First-principles data

compound, space group, case, method, volume [Å³ per atom], lab value
lithium zirconium nitride, No. 164, -, r2SCAN meta-GGA, 10, -
CaLaGe3, Cmcm, -, r2SCAN meta-GGA, 24, -
Sc₄GeTe₃, No. 139, -, r2SCAN meta-GGA, 25, -
wurtzite zinc monoselenide, No. 186, -, Stillinger-Weber (force field), 23, volume = 22.39 Å³/atom (diffraction)
V₇Co, No. 139, -, r2SCAN meta-GGA, 13, -
CsRb₂MoO₅, No. 140, -, r2SCAN+U, 21, -
Ti₂Ta₂Rh, No. 139, -, r2SCAN meta-GGA, 16, -
sodium holmium tetrafluoride, No. 88, -, r2SCAN0, 13, -
Rb₂LiTaSe₄, No. 70, -, r2SCAN+rVV10, 32, -
ordered Hg₀.₅Zn₀.₅Se, No. 160, -, HSE06 hybrid DFT, 26, -
BeZnS₂, No. 122, -, SG4, 16, -
Nb₃As₂Te₂, No. 164, -, optB86b-vdW, 21, -
Co3Rh5, P63/mmc, -, r2SCAN meta-GGA, 13, -
TaZr₂TiN₄, No. 65, -, r2SCAN meta-GGA, 11, -
In₄As₂PSb, No. 82, +2% biaxial strain parallel to (001), GFN1-xTB (tight binding), 29, -
Sc₃MgO, No. 8, -, r2SCAN meta-GGA, 18, -
In4Sb3Bi, P-43m, +4.5% biaxial strain in the (001) plane, DFT (PBEsol), 37, -
Pb₇C₂, No. 11, -, r2SCAN meta-GGA, 28, -
Rb₂HgMnCl₆, No. 225, -, r2SCAN+U+rVV10, 27, -
PdPtS₂, No. 98, -, HSE06 hybrid DFT, 19, -
FeB-type manganese monoboride, No. 62, -, DFT (PBEsol), 8, "volume = 8.59 Å³/atom (300 K, diffraction)"
Y₃Bi₂Te, No. 139, -, r2SCAN meta-GGA, 31, -
CsTaPS6, P21/c, -, r2SCAN+rVV10, 26, "volume = 26.44 Å³/atom (293 K, diffraction)"
In₄AuCu, No. 97, -, HSE06 hybrid DFT, 21, -